Compound	Symmetry	Case	Theory	Remark	Computed smallest direct gap [eV]	experiment
GeTiO3	R-3, No. 148	nanosheet, 2 layers	MS2	-	1.996	-
A-type lanthanum oxide	-	+1% uniaxial strain along [11-20], other dimensions held	HSE06@PBE	-	5.827	La2O3 (C-form, Ia-3): optical gap = 5.6 eV (film, onset of strong absorption, UV absorption edge)
SrTiO3	Amm2	-1.5% uniaxial strain along [001]	r2SCAN	doubtful	2.526	unstrained SrTiO3 (cubic perovskite): smallest direct gap = 3.75 eV (Γ-Γ)
AlH3	R-3c	at 3 GPa	PBE	-	2.608	AlH3 (R-3c) at ambient pressure: optical gap = 3.72 eV (powder, UV-vis diffuse reflectance absorption edge)
rock-salt SrTe	Fm-3m	at 0.5 GPa	HSE06	-	3.201	SrTe (Fm-3m) at ambient pressure: smallest direct gap = 3.6 eV (optical spectroscopy)
wurtzite boron nitride	-	-	HSE06+D4	-	9.878	BN (hexagonal (h-BN), P63/mmc): smallest direct gap = 6.45 eV (film, doped, 300 K, photocurrent excitation spectroscopy)
α-gallium oxide	-	-	rev-vdW-DF2	-	3.002	smallest direct gap = 5.32 eV (corundum)
CsInSe2	I4/mcm, No. 140	-	rSCAN	-	2.224	-